| compound | space group | method | bulk modulus [GPa] | experiment |
|---|---|---|---|---|
| In₃Si₂₃ | Pm3̄n, no. 223 | DFT-r2SCAN | 87 | - |
| MoSiV₆ | Pm3̄, no. 200 | DFT-r2SCAN | 206 | - |
| elpasolite Cs2NaYF6 | Fm-3m | r2SCAN+rVV10 | 42 | - |
| NiPtTa₅Ti | Pmm2, no. 25 | EAM (force field) | 145 | - |
| In₇Pt₂Y | I4/mmm, no. 139 | DFT-r2SCAN | 85 | - |
| LaPd₃Zn₂ | P6/mmm, no. 191 | DFT-r2SCAN | 122 | - |
| CoFe₅Mn₂ | Imm2, no. 44 | MACE-MPA-0 (machine-learned potential) | 111 | - |
| Au₂O₄Y | C2/c, no. 15 | DFT-r2SCAN | 159 | - |
| MoRh2 | I4/mmm | MACE-MPA-0 (machine-learned potential) | 247 | - |
| FO₃TiY | C2/m, no. 12 | DFT-r2SCAN | 93 | - |
| CInSc₂Y | P4/mmm, no. 123 | HSEsol | 102 | - |
| In₄Lu₃Sc | I4/mmm, no. 139 | DFT-HSE06 | 63 | - |
| Chevrel-phase Mo₆S₈Tm | - | DFT-r2SCAN | 98 | - |
| marshite (CuI) | - | PET-OMAD, Reuss's bound at 300 K, on a structure that the potential relaxed and DFT didn't | 46 | bulk modulus 36.6 GPa (powder, high-pressure neutron diffraction) |
| Be₄KNi₈P₃ | P4/mmm, no. 123 | DFT-r2SCAN | 95 | - |
| FeO₆TaZr | P4₂nm, no. 102 | r2SCAN+U | 216 | - |
| EuFO | R3̄m, no. 166 | DFT-r2SCAN | 129 | - |
| Au₂I₄Mg | P2/m, no. 10 | DFT-r2SCAN | 9 | - |
| AgBi2NbO6 | P21/c | DFT-r2SCAN | 76 | - |
| Bi₂CCa₆ | P3̄m1, no. 164 | DFT-r2SCAN | 31 | - |
| Gd₂Ge₂In | P4/mbm, no. 127 | DFT-r2SCAN | 69 | - |
| Al₃CuEr₃Ge₂ | P6̄2m, no. 189 | DFT-r2SCAN | 94 | - |
| Co₂InMn | Fm3̄m, no. 225 | MACE-MPA-0 (machine-learned potential) | 143 | - |
| CdHgSeTe₃Zn₂ | Cm, no. 8 | N12 | 44 | - |